DFT results

According to PET-MAD-S 1.6 (machine-learned potential), AuCuIn2 (P-3m1) (remark: without LO-TO splitting) has a highest Γ-point phonon frequency of 199 cm-1. At the PBEsol level, BeMoO4 (I-4) (remark: without LO-TO splitting) shows a highest Γ-point phonon frequency of 1047 cm-1. As measured, CaO (Fm-3m) at ambient pressure has a highest zone-centre phonon of 295 cm⁻¹ (infrared dielectric response). At the PBEsol level, B1 CaO (under an applied pressure of 10 GPa) (remark: without LO-TO splitting) shows a highest Γ-point phonon frequency of 327 cm-1. According to PBEsol, SnNiPF (P4/mmm) (remark: without LO-TO splitting) has a highest Γ-point phonon frequency of 359 cm-1. At the PET-OMAD-S (machine-learned potential) level, SrCd2Sb2 (P-3m1) (remark: without LO-TO splitting) shows a highest Γ-point phonon frequency of 140 cm-1. According to r²SCAN+D4, LiCd2BrCl4 (P-3m1) (remark: without LO-TO splitting) has a highest Γ-point phonon frequency of 420 cm-1. Experiment gives BaTiO3 (P4mm) a highest zone-centre phonon of 515 cm⁻¹ (single crystal, Raman). According to r2SCAN, BaTiO3 (R3m) (remark: without LO-TO splitting) has a highest Γ-point phonon frequency of 870 cm-1. At the PBEsol level, Ta2VN3 (P-6m2) (remark: without LO-TO splitting) shows a highest Γ-point phonon frequency of 644 cm-1. According to PET-OMat-S (machine-learned potential), YLi2B2C (I4/mmm) (remark: without LO-TO splitting) has a highest Γ-point phonon frequency of 1373 cm-1. According to PBEsol, orthorhombic BaBr2 (Pnma) (remark: without LO-TO splitting) has a highest Γ-point phonon frequency of 133 cm-1. At the PBEsol level, MgBeSe2 (P3m1) (remark: without LO-TO splitting) shows a highest Γ-point phonon frequency of 508 cm-1. At the PBEsol level, Hf2TiNbN4 (I-4m2) (remark: without LO-TO splitting) shows a highest Γ-point phonon frequency of 574 cm-1. According to PET-OMAD-S (machine-learned potential), YAg2 (I4/mmm) (remark: without LO-TO splitting) has a highest Γ-point phonon frequency of 177 cm-1. According to LDA, LiZnN (F-43m) (remark: without LO-TO splitting) has a highest Γ-point phonon frequency of 497 cm-1. At the PBEsol level, nickeline (NiAs) (P63/mmc) (at 15 GPa) (remark: without LO-TO splitting) shows a highest Γ-point phonon frequency of 347 cm-1. According to r2SCAN, CaAg2(CN)4 (P2/m) (remark: without LO-TO splitting) has a highest Γ-point phonon frequency of 2237 cm-1. At the LDA level, MgCuSn (F-43m) (remark: without LO-TO splitting) shows a highest Γ-point phonon frequency of 238 cm-1. According to PBEsol, rhombohedral LaAlO3 (R-3c) (under an applied pressure of 9 GPa) (remark: without LO-TO splitting) has a highest Γ-point phonon frequency of 807 cm-1. According to r²SCAN+rVV10, NaGe3P3 (Pmc21) (remark: without LO-TO splitting) has a highest Γ-point phonon frequency of 403 cm-1. At the PBE level, TaNb (Pm-3m) (remark: without LO-TO splitting) shows a highest Γ-point phonon frequency of 189 cm-1. At the LDA level, SnHgS2 (P-4m2) (remark: without LO-TO splitting) shows a highest Γ-point phonon frequency of 246 cm-1. As measured, LiI (Fm-3m) has a highest zone-centre phonon of 144 cm⁻¹ (film, far-infrared transmission). At the PBEsol level, hexagonal LiI (remark: without LO-TO splitting) shows a highest Γ-point phonon frequency of 309 cm-1. According to r2SCAN, SrMg2N2 (P-3m1) (remark: without LO-TO splitting) has a highest Γ-point phonon frequency of 514 cm-1. At the PBEsol level, CsCl-type PdIn (remark: without LO-TO splitting) shows a highest Γ-point phonon frequency of 145 cm-1. According to PBEsol, Lu (P63/mmc) (remark: without LO-TO splitting) has a highest Γ-point phonon frequency of 127 cm-1. According to PBEsol, Sc2InN3 (Immm) (remark: without LO-TO splitting) has a highest Γ-point phonon frequency of 548 cm-1. In the lab, HgS (P3121) shows a highest zone-centre phonon of 342 cm⁻¹ (Raman and infrared spectroscopy). At the PBEsol level, HgS (P3121) (remark: without LO-TO splitting) shows a highest Γ-point phonon frequency of 224 cm-1. At the PBEsol level, defect chalcopyrite HgAl2Se4 (remark: without LO-TO splitting) shows a highest Γ-point phonon frequency of 372 cm-1. At the PET-OMAD-S (machine-learned potential) level, Rh3Ni (P-6m2) (remark: without LO-TO splitting) shows a highest Γ-point phonon frequency of 269 cm-1. At the PBEsol level, PtRuAgAl (F-43m) (remark: without LO-TO splitting) shows a highest Γ-point phonon frequency of 255 cm-1. At the PBEsol level, CaGaSiH (P3m1) (-1.5% biaxial strain in the (0001) plane) (remark: without LO-TO splitting) shows a highest Γ-point phonon frequency of 1154 cm-1. According to r2SCAN, alpha-Ga4GeO8 (remark: without LO-TO splitting) has a highest Γ-point phonon frequency of 821 cm-1.